Computed values

In the lab, LaAuAl3 (I4mm) shows a Sommerfeld coefficient of 3.24 mJ/(mol K²) (from the heat capacity, on a polycrystal). LaAuAl3 (I4mm) was studied in Eliashberg theory (on r2SCAN's linear response, with PBEsol's spin-orbit correction), where its r2SCAN electronic specific heat coefficient γ, including any spin-orbit correction equals 3.35 mJ/(mol K²), its superconducting transition temperature from anisotropic Eliashberg theory in r2SCAN, including any correction for spin-orbit coupling equals 0.0 K, its electron-phonon coupling constant λ equals 0.22, its r2SCAN-based isotropic Migdal–Eliashberg critical temperature corrected for spin-orbit interaction where applicable equals 0.0 K, its λ⟨ω²⟩ (r2SCAN, with any SOC correction) equals 111 meV² and its ω_log (r2SCAN, with any SOC correction) equals 16.2 meV.